First-principles data

formula; symmetry; theory; BR (300 K, PBEsol) [GPa]; experimental value
erbium monosulfide (ErS); #225; PBEsol, Reuss's bound at 300 K; 107.1; bulk modulus = 101.5 GPa (static compression)
KAl(CO3)2; R-3; PBEsol, Reuss's bound at 300 K; 49.6; -
CoZr2; #140; PBEsol, Reuss's bound at 300 K; 119.7; bulk modulus = 100 GPa (tetragonal CuAl2-type, 303 K, high-pressure synchrotron XRD)
CaIrSi3; I4mm; PBEsol, Reuss's bound at 300 K; 113; -